Calculated properties

orthorhombic TiRu2O7 [C2221, No. 20] was studied in r²SCAN+rVV10, where its V/N equals 10 A^3/atom.
Within DFT (r2SCAN), orthorhombic Ba2RhPdSn4 [Amm2, No. 38] is found to have a V/N of 27 A^3/atom.
Within DFT (r2SCAN), orthorhombic TlPdPu2S4 [Cmcm, No. 63] is found to have a V/N of 24 A^3/atom.
Within r²SCAN+rVV10, monoclinic K2Pm2ZrS6 [C2/m, No. 12] is found to have a V/N of 28 A^3/atom.
Within DFT (r2SCAN), orthorhombic K2Cu(CO3)2 [Fdd2, No. 43] is found to have a V/N of 14 A^3/atom. When it is measured, the volume is 14.11 Å³/atom (diffraction).
Within DFT (r2SCAN), a random alloy of Y5Ge1.5Sn1.5 [P63/mcm] is found to have a V/N of 27 A^3/atom.
cubic Tb4PdGa12 [Im-3m, No. 229] was studied in DFT (r2SCAN), where its V/N equals 19 A^3/atom.
Within r²SCAN+rVV10, monoclinic K3Pr2TbSe6 [C2/m, No. 12] is found to have a V/N of 30 A^3/atom.
monoclinic Mg4SSe2Te [C2, No. 5] was studied in DFT (r2SCAN), where its V/N equals 27 A^3/atom.
Within DFT (r2SCAN), tetragonal TlCu4S3 [P4/mmm, No. 123] is found to have a V/N of 18 A^3/atom.
Within DFT (r2SCAN), CaY3Ir8 [R3m] is found to have a V/N of 18 A^3/atom.
Within PET-OMat-S (machine-learned potential), monoclinic CuNiO2 [C2/m, No. 12] (ε_biax = +0.5% in the (001) plane) is found to have a V/N of 10 A^3/atom.
trigonal Cu2Co3O5 [P-3m1, No. 164] was studied in r²SCAN+U, where its V/N equals 10 A^3/atom.
CsGd3CCl6 [C2/m] was studied in r²SCAN+rVV10, where its V/N equals 26 A^3/atom.
orthorhombic Ca4AlSn8 [Pmm2, No. 25] was studied in DFT (r2SCAN), where its V/N equals 28 A^3/atom.
Within DFT (r2SCAN), HoB12 [Fm-3m] is found to have a V/N of 8 A^3/atom.
trigonal CsGaSbH [P3m1, No. 156] was studied in SevenNet-l3i5+D3(BJ) (machine-learned potential), where its V/N equals 28 A^3/atom.
Within DFT (r2SCAN), NbNi4Ru [F-43m] is found to have a V/N of 12 A^3/atom.
Within N12, monoclinic Mg6S5 [C2/m, No. 12] is found to have a V/N of 18 A^3/atom.
Within MACE-MPA-0 (machine-learned potential), tetragonal CrNi2Pd [P4/mmm, No. 123] is found to have a V/N of 13 A^3/atom.
Within DFT (LDA), monoclinic ZrS2Br2 [C2/m, No. 12] (ε_biax = +2% in the (001) plane) is found to have a V/N of 25 A^3/atom.
Within r²SCAN+SOC, MgHgTe2 [Pmn21] (at 3 GPa) is found to have a V/N of 32 A^3/atom.
Within r²SCAN+U+rVV10, rhombohedral Fr3VBr6 [R-3c, No. 167] is found to have a V/N of 42 A^3/atom.
monoclinic HfSn2PtS8 [C2/m, No. 12] (ε_biax = -3% in the (100) plane) was studied in hybrid DFT (HSE06), where its V/N equals 22 A^3/atom.